compound, space group, observed, method, electron–phonon coupling constant λ, proportion of the total e-ph coupling strength λ carried by the three lowest-lying branches [%], superconducting critical temperature T_c [K], T_c^aniso [K], phonon-enhanced Sommerfeld coefficient [mJ/(K² mol of formula units)], spin-summed density of states at the Fermi energy [per eV per atom]
rock-salt HfC, Fm-3m, "Sommerfeld coefficient = 0.75 mJ/(mol K²) (nearly stoichiometric, composition closest to 1:1)", PBEsol + SOC, 0.17, 38, 0.00, 0.00, 0.70, 0.13
V₂C, P-3m1, "VC0.5 (alloy, orthorhombic, Pbcn): Sommerfeld coefficient = 2.27 mJ/(mol K²)", r2SCAN meta-GGA, 0.18, 56, 0.00, 0.00, 2.7, 0.32
LaRu2Si2, I4/mmm, Sommerfeld coefficient = 6.5 mJ/(mol K²) (ThCr2Si2 type), r2SCAN meta-GGA, 0.25, 31, 0.00, 0.00, 5.3, 0.36
AlB2-type ZrB2, P6/mmm, Sommerfeld coefficient = 0.93 mJ/(mol K²), r2SCAN meta-GGA, 0.13, 52, 0.00, 0.00, 0.72, 0.09
B20 PtAl, P213, "Sommerfeld coefficient = 0.86 mJ/(mol K²) (roughly, at low temperatures, from the heat capacity, on a single crystal)", PBEsol + SOC, 0.17, 23, 0.00, 0.00, 0.94, 0.17
MnP-type PtGe, -, "superconducting temperature = 0.4 K, Sommerfeld coefficient = 1.39 mJ/(mol K²) (below 6 K, from the heat capacity, on a polycrystal)", r2SCAN meta-GGA, 0.37, 28, 0.00, 0.13, 1.5, 0.23
hexagonal HfB₂, -, Sommerfeld coefficient = 0.999 mJ/(mol K²), r2SCAN meta-GGA, 0.14, 51, 0.00, 0.00, 0.68, 0.08
TaSi₂, I4/mmm, "TaSi2 (P6222): superconducting temperature = 0.353 K, Sommerfeld coefficient = 3.21 mJ/(mol K²) (low-temperature specific heat)", PBEsol + SOC, 0.29, 40, 0.00, 0.00, 2.5, 0.27
AlTi₂N, R3m, "AlTi2N (MAX phase, P63/mmc): Sommerfeld coefficient = 5.92 mJ/(mol K²) (low-temperature heat capacity)", r2SCAN meta-GGA, 0.27, 27, 0.00, 0.00, 5.2, 0.43
AlTi₂C, R-3m, "AlTi2C (MAX phase, P63/mmc): Sommerfeld coefficient = 4.6 mJ/(mol K²) (low-temperature heat capacity)", r2SCAN meta-GGA, 0.19, 38, 0.00, 0.00, 3.4, 0.30
C49 TiSi2, Cmcm, "TiSi2 (face-centred orthorhombic, Fddd): Sommerfeld coefficient = 3.36 mJ/(mol K²) (single crystal, low-temperature heat capacity)", r2SCAN meta-GGA, 0.20, 21, 0.00, 0.00, 2.1, 0.25
IrTe₂, C2/m, "Sommerfeld coefficient = 1.8 mJ/(mol K²) (at low temperatures, from the heat capacity, on a polycrystal)", r2SCAN meta-GGA, 0.11, 20, 0.00, 0.00, 1.3, 0.17
B27-TiB, -, Sommerfeld coefficient = 2.96 mJ/(mol K²), r2SCAN meta-GGA, 0.29, 24, 0.00, 0.00, 2.8, 0.45